First-principles data

| Formula | Symmetry | System | Theory | Remark | Result | observed |
|---|---|---|---|---|---|---|
| K5TeO6 | No. 12 | - | r²SCAN | - | energy above the ground-state hull 41 meV per atom; cohesive energy E_c 3.45 eV/atom; DOS at E_F 0.74 per eV per atom; bare Sommerfeld coefficient 21.0 mJ/(mol K²); density ρ 3.33 g cm⁻³; heat of formation with spin-orbit effects included -1.483 eV/atom | - |
| Eu2CrSnO6 | No. 225 | - | r²SCAN+U | - | energy above the ground-state hull 72 meV per atom; DOS at E_F 0.91 per eV per atom; bare Sommerfeld coefficient 21.5 mJ/(mol K²); density ρ 7.70 g cm⁻³; heat of formation with spin-orbit effects included -2.674 eV/atom | - |
| NaPbCu2Cl6 | No. 1 | - | r²SCAN+rVV10 | - | energy above the ground-state hull 39 meV per atom; cohesive energy E_c 3.24 eV/atom; DOS at E_F 0.14 per eV per atom; bare Sommerfeld coefficient 3.2 mJ/(mol K²); density ρ 4.27 g cm⁻³; heat of formation with spin-orbit effects included -1.173 eV/atom | - |
| LaFeSi | No. 129 | - | PBEsol+DMFT | - | electronic heat capacity coefficient 8.895 mJ/(mol K²) | - |
| LaYGaSn | No. 38 | - | r²SCAN | - | energy above the ground-state hull 69 meV per atom; cohesive energy E_c 4.35 eV/atom; DOS at E_F 0.41 per eV per atom; bare Sommerfeld coefficient 3.88 mJ/(mol K²); density ρ 6.16 g cm⁻³; heat of formation with spin-orbit effects included -0.814 eV/atom | - |
| ordered Hf0.25Zr0.75 | No. 44 | - | r²SCAN | - | energy above the ground-state hull 35 meV per atom; cohesive energy E_c 5.85 eV/atom; DOS at E_F 0.73 per eV per atom; bare Sommerfeld coefficient 1.71 mJ/(mol K²); density ρ 8.09 g cm⁻³; heat of formation with spin-orbit effects included 0.011 eV/atom | - |
| Y11In6Ge4 | No. 139 | - | r²SCAN | - | energy above the ground-state hull 0.0 meV per atom; cohesive energy E_c 4.41 eV/atom; DOS at E_F 0.39 per eV per atom; bare Sommerfeld coefficient 19.1 mJ/(mol K²); density ρ 6.02 g cm⁻³ | - |
| Rh7Ag | No. 225 | - | PBEsol+DMFT | - | electronic heat capacity coefficient 39.560 mJ/(mol K²) | - |
| gaspéite (nickel carbonate) (NiCO3) | - | - | r²SCAN+U | - | vibrational contribution to the entropy at 50 K 2.0 J/(mol K); vibrational contribution to the entropy at 100 K 12.5 J/(mol K); vibrational contribution to the entropy at 200 K 42.0 J/(mol K); vibrational contribution to the entropy at 298 K 68.5 J/(mol K); vibrational contribution to the entropy at 600 K 131.0 J/(mol K); vibrational contribution to the entropy at 1000 K 186.5 J/(mol K) | standard entropy 85.4 J/(mol K) (298.15 K, evaluated compilation) |
| Co2In3 | No. 164 | - | PBEsol+DMFT | - | electronic heat capacity coefficient 24.135 mJ/(mol K²) | - |
| Rh3Cu | No. 123 | - | PET-OMAD-S (machine-learned potential) | - | minimum optical phonon frequency ω_min at the Γ point (imaginary modes negative) 131.2 cm^-1; coefficient of linear expansion at room temperature averaged over the three principal axes 8.861 ppm/°C; heat-capacity-weighted average of the mode Grüneisen parameters at room temperature 2.225; C_p(300 K) 95.16 J/(mol K); entropy at 298.15 K 120.92 J/(mol K) | - |
| Zn3Ga8 | No. 221 | - | r²SCAN | - | energy above the ground-state hull 58 meV per atom; cohesive energy E_c 2.41 eV/atom; DOS at E_F 0.30 per eV per atom; bare Sommerfeld coefficient 7.7 mJ/(mol K²); density ρ 6.30 g cm⁻³ | - |
| BaIrRhO6 | No. 149 | under uniaxial strain of -0.5% in the [0001] direction | PBEsol+DMFT | - | electronic heat capacity coefficient 8.190 mJ/(mol K²) | - |
| La2Rh3CuP4 | P-4m2 | - | r²SCAN | - | energy above the ground-state hull 16 meV per atom; cohesive energy E_c 5.29 eV/atom; DOS at E_F 0.42 per eV per atom; bare Sommerfeld coefficient 10.0 mJ/(mol K²); density ρ 7.56 g cm⁻³ | - |
| Mo3Pt5 | No. 123 | - | PBEsol+DMFT | - | electronic heat capacity coefficient 15.344 mJ/(mol K²) | - |
| GdFe2GeP | No. 107 | - | r²SCAN | - | energy above the ground-state hull 119 meV per atom; cohesive energy E_c 4.76 eV/atom; DOS at E_F 0.36 per eV per atom; bare Sommerfeld coefficient 4.25 mJ/(mol K²); density ρ 7.85 g cm⁻³ | - |
| La8Ag2Ga | No. 12 | - | r²SCAN | - | energy above the ground-state hull 20 meV per atom; cohesive energy E_c 3.86 eV/atom; DOS at E_F 0.90 per eV per atom; bare Sommerfeld coefficient 23.2 mJ/(mol K²); density ρ 6.65 g cm⁻³ | - |
| PtRhIn4 | P4/mmm | 1 + 1 superlattice | PBEsol+DMFT | - | electronic heat capacity coefficient 5.382 mJ/(mol K²) | - |
| C20H12MnN2O4 | C2/c | - | r²SCAN+rVV10 | - | heat capacity C_v at 50 K 78 J/(mol K); heat capacity C_v at 100 K 152 J/(mol K); heat capacity C_v at 200 K 265 J/(mol K); heat capacity C_v at 298 K 370 J/(mol K); heat capacity C_v at 600 K 624 J/(mol K); heat capacity C_v at 1000 K 780 J/(mol K) | - |
| CoPt2Cu(11-20) surface | No. 160 | 4.0 Å thick layer | PBEsol+DMFT | - | electronic heat capacity coefficient 66.32 mJ/(mol K²) | - |
| LiUO2(PO4)·4H2O | No. 85 | - | r²SCAN+rVV10 | - | vibrational contribution to the entropy at 50 K 29 J/(mol K); vibrational contribution to the entropy at 100 K 90 J/(mol K); vibrational contribution to the entropy at 200 K 212 J/(mol K); vibrational contribution to the entropy at 298 K 315 J/(mol K); vibrational contribution to the entropy at 600 K 552 J/(mol K); vibrational contribution to the entropy at 1000 K 762 J/(mol K) | - |
| ZnMnGa4S8 | No. 81 | - | r²SCAN | - | heat capacity C_v at 50 K 77 J/(mol K); heat capacity C_v at 100 K 171 J/(mol K); heat capacity C_v at 200 K 274 J/(mol K); heat capacity C_v at 298 K 311 J/(mol K); heat capacity C_v at 600 K 339 J/(mol K); heat capacity C_v at 1000 K 346 J/(mol K) | - |
| amorphous Si55K23Mg22 oxide | - | - | r²SCAN+rVV10 | a learned potential made the glass | phonon contribution to the entropy at room temperature 2.12 k_B per atom; zero point energy E_ZP 88.5 meV per atom | - |
| Sc6ZnGa5 | No. 65 | - | r²SCAN | - | energy above the ground-state hull 35 meV per atom; cohesive energy E_c 3.93 eV/atom; DOS at E_F 0.40 per eV per atom; bare Sommerfeld coefficient 11.4 mJ/(mol K²); density ρ 5.10 g cm⁻³ | - |
| Y3AgC | No. 62 | - | r²SCAN | - | energy above the ground-state hull 29 meV per atom; cohesive energy E_c 4.92 eV/atom; DOS at E_F 0.60 per eV per atom; bare Sommerfeld coefficient 7.10 mJ/(mol K²); density ρ 5.50 g cm⁻³ | - |
| Mn3Co7 | No. 123 | - | PBEsol+DMFT | not the ground state | electronic heat capacity coefficient 103.0 mJ/(mol K²) | - |
| V4CrGa4 | I4/mmm | - | r²SCAN | - | energy above the ground-state hull 85 meV per atom; cohesive energy E_c 3.91 eV/atom; DOS at E_F 0.57 per eV per atom; bare Sommerfeld coefficient 12.15 mJ/(mol K²); density ρ 7.07 g cm⁻³ | - |
| FeSn4 | P4/mcc | +1% biaxial strain in the (001) plane | PBEsol+DMFT | doubtful: the k-mesh, or the interpolation on it, may be too coarse | electronic heat capacity coefficient 7.325 mJ/(mol K²) | - |
| Sc2NiZnSi2 | No. 25 | - | PBEsol+DMFT | - | electronic heat capacity coefficient 7.620 mJ/(mol K²) | - |
| a-Si40Se52Te8 | - | - | r²SCAN+rVV10 | a learned potential made the glass | phonon contribution to the entropy at room temperature 4.05 k_B per atom; zero point energy E_ZP 40.6 meV per atom | - |
| Hf2Co12B7 | No. 174 | - | r²SCAN | - | energy above the ground-state hull 84 meV per atom; cohesive energy E_c 5.67 eV/atom; DOS at E_F 0.44 per eV per atom; bare Sommerfeld coefficient 21.6 mJ/(mol K²); density ρ 9.64 g cm⁻³; heat of formation with spin-orbit effects included -0.305 eV/atom | - |
| ordered InAs0.5Sb0.5 | No. 25 | - | PET-OMAD-S (machine-learned potential) | - | minimum optical phonon frequency ω_min at the Γ point (imaginary modes negative) 31.39 cm^-1; coefficient of linear expansion at room temperature averaged over the three principal axes 4.767 ppm/°C; heat-capacity-weighted average of the mode Grüneisen parameters at room temperature 0.516; C_p(300 K) 48.14 J/(mol K); entropy at 298.15 K 85.60 J/(mol K) | - |